DFT results

r²SCAN gives Mn₂VB₄ (space group Immm) a B0 of 256 GPa.

r²SCAN predicts that GaBiO₂S (space group P4mm) has a B0 of 108 GPa.

r²SCAN gives Sc₂Ba₃O₅Se (space group P4/mmm) a B0 of 85 GPa.

r²SCAN predicts that Co₉MnZrTm₅Si₂ (space group P3m1) has a B0 of 128 GPa.

r²SCAN predicts that Pd₅Mg (space group C2/m) has a B0 of 157 GPa.

r²SCAN predicts that cubic perovskite BaNbO3 (space group Pm-3m) has a B0 of 185 GPa.

PET-MAD-S 1.6 (machine-learned potential) predicts that Ru₃GeSi₂ (space group P4/mmm) has a B0 of 218 GPa.

r²SCAN gives Nb₄C₂P (space group Cmcm) a B0 of 249 GPa.

r²SCAN gives Cr₂BiO₅ (space group P2₁2₁2₁) a B0 of 96 GPa.

Stillinger-Weber (force field) predicts that Hg₄S₃Te (space group Amm2) has a B0 of 60 GPa.

r²SCAN predicts that Ga₃Rh (space group Cmcm) has a B0 of 113 GPa.

r²SCAN predicts that OsNi₃₁Mo₁₆ (space group Fmm2) has a B0 of 259 GPa.

PBEsol gives V₂HfH₄ (space group I4₁/a) a B0 of 183 GPa.

PBEsol gives BaSr3Pd4Ag2 (space group C2) a B0 of 61 GPa.

r2SCAN+rVV10 predicts that TlPO₃ (space group Pnma) has a B0 of 30 GPa.

MACE-MPA-0 (machine-learned potential) gives FeCr₇Mn₃Si₅ (space group R3m) a B0 of 156 GPa.

PBEsol predicts that NiAgLa₂Sb₂ (space group P6̄m2) has a B0 of 79 GPa.

r²SCAN predicts that TaNb14Au (space group P4/mmm) has a B0 of 182 GPa.

r²SCAN gives NiZrGe (space group Pnma) a B0 of 163 GPa.

r²SCAN predicts that PbAgTeF (space group P4/nmm) has a B0 of 56 GPa.

PBEsol predicts that Al₃PtIr₂ (space group Cmmm) has a B0 of 232 GPa.

rev-vdW-DF2, under hydrostatic pressure predicts that wolframite-type WMgO₄ has a B0 of 140 GPa. When it is measured, the bulk modulus is 160 GPa (wolframite, powder, high-pressure x-ray diffraction).

r²SCAN predicts that AgBiS2 (space group R-3m) has a B0 of 68 GPa.

r²SCAN gives NiZr₃Sc₃Te₂ (space group P6̄2m) a B0 of 101 GPa.